First-principles data

crystal  space group  case  lab value  method  remark  result
Ta on AlSb(110)  -  -  -  r²SCAN with HSE06 band edges  this method failed a lab check: a barrier's change between two contacts on one III–V crystal; this method failed a lab check: a barrier's change between two nitrides or other such compounds on Si or Ge  n-type Schottky barrier 0.869 eV; p-type Schottky barrier 0.702 eV
Sb1 Sr3  Pnma  -  -  r²SCAN+rVV10  -  electron occupation of the 5s subshell per antimony atom 1.8; normalized first moment of the occupied Sb 5s projected density of states about EF -9.21 eV; electron occupation of the 5p subshell per antimony atom 4.9; normalized first moment of the occupied Sb 5p projected density of states about EF -2.41 eV
Ca1 Mn1 O1 S1(100) surface  Cmc2₁  3.7 Å film  -  HSE06  not the ground state; doubtful: the cells may differ in a second way, such as a distortion that only some of them made, so their differences needn't come from the stated change  surface ionization potential (IP) 4.76 eV
Ba2 In1 O6 Rh1  Fm3̄m  -  -  r2SCAN  -  average Ba Bader charge 1.59 e; average In Bader charge 2.01 e; average Rh Bader charge 1.82 e; average O Bader charge -1.17 e
Cs1 O2 Rb1 Zn1  I4mm  -  -  PBEsol  -  minimum optical phonon frequency ω_min at the Γ point (imaginary modes negative) 52.19 1/cm
cubic diamond (carbon)  -  C–Sn complex (Cᵢ–Sn_C)  -  HSE06  Sn_C–C_i(-2) may not be converged  E_bind (isolated defects minus complex) for (Sn_C–Cᵢ)²⁻ from Sn_C⁰ + Cᵢ²⁻ 3.34 eV
Ca1 Cl8 Rb6  R3̄  -  -  r²SCAN+rVV10  -  energy spacing of the two uppermost valence bands 0.00 eV
Cr1 Rh2 Si1  I4/mmm  -  -  r2SCAN  -  color coordinate L* 83; CIELAB a* -3; b* coordinate in CIELAB colour space 2; chroma (C*ab) 4
C2 Nb1 Ta1  Pm  -  -  PBEsol  -  electronic DOS in a window of about ±0.4 eV centered on the Fermi energy 0.335 states/eV per atom; energy relative to the ordered P2/m structure 0.990 meV atom⁻¹
Ga1 Na1 Zn4  P6̄m2  -  -  r²SCAN+rVV10  -  net spin moment 0.00 μB per atom
In2 Pt1 Yb1  Cmcm  -  -  r2SCAN  -  nearest-neighbour Pt–In distance 2.77 Å; nearest-neighbour Yb–Pt distance 2.97 Å
CsTi3F9  C2/m  -  -  r²SCAN+U  -  orbital-resolved DOS at EF for Ti 3d (eV⁻¹ per Ti atom) 0.93; orbital-resolved DOS at EF for F 2p (eV⁻¹ per F atom) 0.025
orthorhombic iron tetraboride  -  -  -  r2SCAN  -  ρλ product along the least favorable axis 27.2 ×10⁻¹⁶ Ω m²; current spin polarisation P 0.0 %
Pb4 S4 Se3 Sn4 Te1  Cm  -  -  r2SCAN  doubtful: the cells may differ in a second way, such as a distortion that only some of them made, so their differences needn't come from the stated change  mass per unit volume 6.631 g/cm^3; mean NN distance 2.837 Å; avg. distance from Se to its 6 NNs 3.079 Å; avg. distance from Te to its 6 NNs 3.177 Å
P3121 AlPO4(10-10) on P63mc AlN(11-20)  -  -  -  r²SCAN+rVV10  -  minimum atom–atom distance between film and substrate 1.87 Å
cubic scandium(III) oxide  -  Al replacing Sc (AlSc), site 8a at 0 0 0  -  r²SCAN with HSE06 band edges  -  no-phonon line energy for electron trapping by the defect in charge state +1 5.02 eV; structural relaxation energy after a defect of charge +1 captures an electron 1.14 eV; average phonon energy ⟨ħω⟩ for electron trapping at a defect of charge +1 60 meV; S (Huang–Rhys, lower bound) for e⁻ capture at q = +1 18.8; configuration-coordinate crossing-point barrier for electron capture by the +1 charge state 3.33 eV; emission peak energy for radiative electron capture in charge state +1 3.89 eV
BaCdSbF  P4/nmm  -  volume 25.53 Å³/atom (200 K, diffraction)  r2SCAN  -  average volume per atom 26.1 Å3/atom
As3 Ga1 V12  Pmmm  -  -  r2SCAN  -  average volume per atom 13.1 Å3/atom
wurtzite indium mononitride  -  In self-interstitial (Inᵢ), in equilibrium with the phases into which the crystal would decompose  -  r²SCAN with HSE06 band edges  further charges may be stable  E_f(q = +1, EF = E_VBM) 2.12 eV; E_f(q = 0, EF = E_VBM) 2.79 eV
Ag2 Cl6 Mo1  P1̄  -  -  HSE06  -  maximum magnitude of the atomic-sphere moment μ(Mo) 1.39 Bohr magnetons
Fe1 Ga1 V6  Pm3̄  -  -  r2SCAN  -  logarithmic volume derivative of the magnetic moment 4.67; hydrostatic bulk modulus 174 GPa
Mo5 Ti3  P4/mmm  -  -  EAM (force field)  -  average volume per atom 16.2 Å3/atom
melt-quenched amorphous Ta₀.₅₃Zr₀.₄₇  -  -  -  r2SCAN  a learned potential made the glass; some cells are partly ordered; this method failed its lab check  sum of electronic and vibrational thermal conductivities at 300 K 5.74 W/(m·K); electron thermal conductivity at 300 K 5.25 W/(m·K); κL(300 K) 0.49 W/(m·K)
Lu5 Pt4  Pnma  -  -  r2SCAN  -  formation energy from the elements -1.27 eV/atom
As2 Ir1 Mg1 Se6  P2₁  -  -  r²SCAN+rVV10  -  average volume per atom 23.1 Å3/atom
NiAs-type PtSn  P63/mmc  -  -  PET-OMat-S (machine-learned potential)  -  C44 51.30 GPa; ν (Hill average) 0.355; isotropic aggregate VP 3.716 km/s; aggregate shear-wave velocity VS 1.763 km/s; elastic Debye temperature θD 214.8 K
Sr2ZnAl  R3m  -  -  r2SCAN  -  c-axis resistivity–mean free path product 24.67 10⁻¹⁶ Ω m²
Al1 Co2 Si1  Fm3̄m  -  -  HSE06  -  minimum optical phonon frequency ω_min at the Γ point (imaginary modes negative) 257.3 1/cm
magnesium hexafluorogermanate (MgGeF₆)  R3̄  (0001) surface, terminated by a half-occupied layer of Mg, with 3 F beneath, from the bulk band edges  -  HSE06  -  CBM depth below vacuum 4.10 eV
B10 Cd1 La2 O19  C2  -  -  HSE06  -  theoretical minimum direct band gap 6.66 eV; theoretical band-gap energy (incl. SOC) 6.64 eV
Au2 Ba1 Ge1 S1 Se3  P1  at 300 K  -  r²SCAN+rVV10  -  heat-carrier mean free path (median) 10 nm; median heat-carrier speed 1.2 km/s; median lifetime of heat-carrying phonons 8.7 ps
h-boron nitride  P6₃/mmc  vacancy–Mg complex (VB–MgB)  -  HSE06  Mg_B–v_B(+1) can rearrange into a lower defect; Mg_B–v_B can rearrange into a lower defect; another spin is within 0.1 eV  M_tot (q = +1) 1 Bohr magnetons